Simulation summary

With r2SCAN, at 300 K with vibrations, we obtain for Cu3SbSe4 (I-42m, tetragonal) a V(300 K) from r2SCAN with phonon contributions of 22.88 Å^3/atom. Experimentally, it has a volume of 22.59 Å³/atom (diffraction).
With r2SCAN, at 300 K with vibrations, we obtain for Pt6Si5 (P21/m, monoclinic) a V(300 K) from r2SCAN with phonon contributions of 15.44 Å^3/atom.
With r2SCAN, at 300 K with vibrations, we obtain for C15 Ni2Ca a V(300 K) from r2SCAN with phonon contributions of 15.26 Å^3/atom.